DFT results

Compound & Space group & Case & Method & Remark & Result & observed \\
\hline
hexagonal TiPt2Ga & P63/mmc & - & PBEsol & - & bulk modulus 202 GPa & - \\
Cs3BS3 & P21/c & - & r²SCAN+rVV10 & - & average volume per atom 32.4 A^3/atom & volume = 33.02 Å³/atom (diffraction) \\
zinc-tin-oxygen glass (20 at.% Zn, 20 at.% Sn and 60 at.% O) & - & H on the O site (H_O), average over sites & HSE06 & this method failed its lab check; a learned potential made the glass; only 2 of 6 sites gave a value & (0/1+) donor level above the valence band 3.04 eV; (0/1+) donor level below the conduction band -0.62 eV; (1−/0) acceptor level above the valence band 2.08 eV; (1−/0) acceptor level below the conduction band 0.34 eV & - \\
Ta0.55Al0.25La0.13Si0.07Ox glass & - & - & r²SCAN+rVV10 & a learned potential made the glass & mean Z*_Al 3.13 e; mean Z*_La 4.36 e; mean Z*_O -2.25 e; mean Z*_Si 3.64 e; mean Z*_Ta 5.66 e & - \\
K4(O2)6Br & Im-3 & - & r²SCAN & - & effective density of states at the valence band edge at room temperature 2.8e+20 cm⁻³; ΔE to next VB (same spin) 0.00 eV; energy offset to the valence-band maximum of the other spin channel 0.01 eV & - \\
rhombohedral Tl4SrCl6 & R-3c & - & r²SCAN+rVV10 & - & zz component of the Sr electric-field-gradient tensor in its principal axis system -0.087 ×10²¹ V/m²; strontium electric field gradient (EFG) asymmetry parameter 0.00; modulus of the strontium nuclear quadrupole coupling e²Qq/h 0.642 MHz; highest Sr NQR frequency 0.107 MHz; zz component of the Cl electric-field-gradient tensor in its principal axis system 1.43 ×10²¹ V/m²; chlorine electric field gradient (EFG) asymmetry parameter 0.59 & - \\
monoclinic C22H34Cu2I2O4S4 & C2/m & - & r²SCAN+rVV10 & - & mean Cu Bader volume 14.4 Å³; mean H Bader volume 6.2 Å³; mean C Bader volume 8.7 Å³; mean O Bader volume 12.6 Å³; mean S Bader volume 23.1 Å³; mean I Bader volume 47.9 Å³ & - \\
orthorhombic Pd14CuSb & Amm2 & - & r²SCAN & - & mean Pd Bader volume 15.2 Å³; mean Cu Bader volume 11.4 Å³; mean Sb Bader volume 16.1 Å³ & - \\
tetragonal Co2RuGa3 & P4/mmm & neutral missing Co atom (v_Co), Co-rich limit & r²SCAN & - & formation energy without structural relaxation 0.51 eV; change in total magnetization 1.1 μ_B & - \\
Pb3Ga2I8 & C2/m & - & r²SCAN+rVV10 & - & 6s orbital population per Pb atom (occupied states) 2.0; band center ε_6s − E_VBM of occupied Pb states -7.17 eV; 6p orbital population per Pb atom (occupied states) 1.6; 4s orbital population per Ga atom (occupied states) 2.0; band center ε_4s − E_VBM of occupied Ga states -3.52 eV; 4p orbital population per Ga atom (occupied states) 1.0 & - \\
tetragonal Ba3ZnON2 & P4/mmm & - & r²SCAN & - & εs 55.0 & - \\
Mg6In5Ga & C2/m & - & r²SCAN & - & zz component of the Ga electric-field-gradient tensor in its principal axis system -8.18 ×10²¹ V/m²; gallium electric field gradient (EFG) asymmetry parameter 0.02; modulus of the gallium nuclear quadrupole coupling e²Qq/h 33.8 MHz; highest Ga NQR frequency 16.9 MHz & - \\
monoclinic Cs3PtP2 & C2/c & - & r²SCAN+rVV10 & - & spectral width of the hyperbolic regime 0.68 eV; average imaginary part of the interband relative permittivity (800–2500 nm) 1.6 & - \\
Ba3ScTa2O9 & P-3m1 & - & r²SCAN & - & zz component of the Sc electric-field-gradient tensor in its principal axis system -0.33 ×10²¹ V/m²; scandium electric field gradient (EFG) asymmetry parameter 0.00; modulus of the scandium nuclear quadrupole coupling e²Qq/h 1.75 MHz; highest Sc NQR frequency 0.375 MHz; zz component of the Ta electric-field-gradient tensor in its principal axis system 1.10 ×10²¹ V/m²; tantalum electric field gradient (EFG) asymmetry parameter 0.00 & - \\
SrRhIrSn2 & P4/nmm & - & r²SCAN & - & real part of the dielectric function at 633 nm -6.1; imaginary part of the dielectric function at 633 nm 13 & - \\
hexagonal Zn2Ni3O8 & P63mc & calculated at 300 K & r²SCAN+U & - & 100 × F_cubic/F_harmonic at classical thermal displacements 13; percent 4-phonon contribution to τ⁻¹ of heat-carrying phonons 4; off-diagonal contribution to lattice thermal conductivity in percent 2 & - \\
monoclinic Bi2MnTiO6 & Pm & - & r²SCAN+U & - & electron effective mass me* along the c direction 0.40 mₑ; electron effective mass along [010] 0.45 mₑ; electron effective mass m* parallel to the reciprocal axis a* 0.51 mₑ & - \\
trigonal CdZnSeS & P3m1 & - & r²SCAN with spin–orbit coupling & The undoped crystal's own electrons and holes change the coefficient by 10 μV/K or more up to 10¹⁸ per cm³ at 900 K, and the second set's often at heavier doping and lower temperature too. Those values hang on the gap, and on giving electrons and holes the same relaxation time. r2SCAN usually makes a gap too narrow. HSE06 gives these bands a gap of 1.53 eV & undoped electrical conductivity over relaxation time along the a axis at 600 K 0.00016 ×10¹⁸ per Ω m s; undoped electrical conductivity over relaxation time along the a axis at 900 K 0.0084 ×10¹⁸ per Ω m s; intrinsic σ/τ along c at 600 K 0.00013 ×10¹⁸ per Ω m s; intrinsic σ/τ along c at 900 K 0.0073 ×10¹⁸ per Ω m s & - \\
Ca3Zn4Ga2 & C2/m & - & r²SCAN & - & optical reflectivity R at 450 nm 56 %; optical reflectivity R at 550 nm 60 %; optical reflectivity R at 633 nm 61 %; optical reflectivity R at 650 nm 60 % & - \\
monoclinic IrSbSi22O48 & C2/m & - & r²SCAN0 & - & computed energy band gap 5.45 eV & - \\
monoclinic MnTi3Se6S2 & C2/m & - & r²SCAN+rVV10 & - & bulk modulus 36 GPa & - \\
hexagonal TmPdSn & P-62m & - & r²SCAN & - & unscreened Drude plasma energy 3.31 eV; smallest eigenvalue of the unscreened plasma frequency tensor 2.73 eV; lowest plasmon excitation energy 14.31 eV; plasmonic FOM (−Re ε/Im ε) at 633 nm 0.15; opaque-surface solar absorptance α_sol 46 %; daylight transmittance of a 10 nm film 29 % & - \\
monoclinic Ta4NbIn & C2/m & - & r²SCAN & - & formation enthalpy 0.02 eV/atom & - \\
monoclinic Rb2CdZn2O4 & C2/m & - & PBEsol & doubtful & ε∞ (isotropic average) 4.115; directionally averaged long-wavelength refractive index 2.029 & - \\